DFT results

## Ta2Mo4C3N3 (space group Imm2), temperature: 300
self-consistent phonons (a learned potential corrected by r2SCAN, on DFT's structure as the potential relaxed it when warm) results
vibrational entropy at 300 K by SCPH in a potential corrected to r2SCAN: 178 J/(mol K)
temperature from which it is stable by SCPH in a potential corrected to r2SCAN: 0.0 K
anharmonicity σ, without zero-point motion, at 300 K by SCPH in a potential corrected to r2SCAN: 0.10

## silver gallium telluride (AgGaTe2) (space group I-42d)
self-consistent phonons (a learned potential corrected by r2SCAN, on DFT's structure as the potential relaxed it when warm) results
vibrational entropy at 300 K by SCPH in a potential corrected to r2SCAN: 179.2 J/(mol K)
vibrational free energy at 300 K by SCPH in a potential corrected to r2SCAN: -59.2 meV per atom
volume at 300 K by SCPH in a potential corrected to r2SCAN: 31.00 Å³ per atom
anharmonicity σ at 300 K by SCPH in a potential corrected to r2SCAN: 0.283
experimental value: standard entropy 186.8 J/(mol K) (298 K, EMF), volume 29.51 Å³/atom (diffraction)